First-principles data

Mn3As2 (space group P4/nmm) by DFT-r2SCAN => magnetization M 0.00 μB per atom [experimental value: Mn3As2 (C2/m): net moment = 0.198 μB/atom (in a field of 10 kOe, at a low temperature, by magnetometry, on a powder)]
NiFeKAs₂ (space group Pmma) by DFT-r2SCAN => magnetization M 0.00 μB per atom
SiOF₂ (space group Pnma) by r2SCAN+rVV10 => magnetization M 0.00 μB per atom
ZrNaS₂ (space group P6₃/mmc) by DFT-r2SCAN => magnetization M 0.00 μB per atom
LaAgO2 (space group P3m1) by DFT-r2SCAN => magnetization M 0.00 μB per atom
Ru₂SrGe₂ (space group I4/mmm) by DFT-r2SCAN => magnetization M 0.00 μB per atom
Ir₈Lu₃B₆ (space group Fmmm) by DFT-r2SCAN => magnetization M 0.00 μB per atom
CoNi₂KO₆ (space group Cm) by r2SCAN+rVV10 => magnetization M 0.00 μB per atom
SbSeI (space group Pnma) by r2SCAN+rVV10 => magnetization M 0.00 μB per atom
FeK₂IO₆ (space group Fm3̄m) by DFT-PBE => magnetization M 0.00 μB per atom
Pd₂Ta (space group Immm) by DFT-PBE => magnetization M 0.00 μB per atom
SiO₂ (space group I4̄2d) by r2SCAN+rVV10 => magnetization M 0.00 μB per atom
AlMgY (space group P6̄2m) by DFT-PBEsol => magnetization M 0.00 μB per atom
cubic FeVSb, on the lattice of NbFeSb by TPSS => magnetization M 0.00 μB per atom
Nb₂CuKS₄ (space group R3m) by DFT-r2SCAN => magnetization M 0.00 μB per atom
CrFeO₄ (space group Cmmm) by r2SCAN+U => magnetization M 0.00 μB per atom
CrAlO₃ (space group R32) by r2SCAN+rVV10 => magnetization M 0.00 μB per atom
Li4PdF2 (space group I4/mmm) by DFT-r2SCAN => magnetization M 0.00 μB per atom
Ba₂RbSi₂Cl (space group Cmmm) by DFT-PBEsol => magnetization M 0.00 μB per atom
InBr (space group Cmcm) by HSEsol => magnetization M 0.00 μB per atom
ULuO₄ (space group R3̄m) by r2SCAN+rVV10 => magnetization M 0.00 μB per atom
PbS₂ (space group I4/mcm) by DFT-r2SCAN => magnetization M 0.00 μB per atom
Y₃GeC (space group Pm3̄m) by DFT-r2SCAN => magnetization M 0.00 μB per atom
LuNbN2 (space group P63/mmc) by DFT-r2SCAN => magnetization M 0.00 μB per atom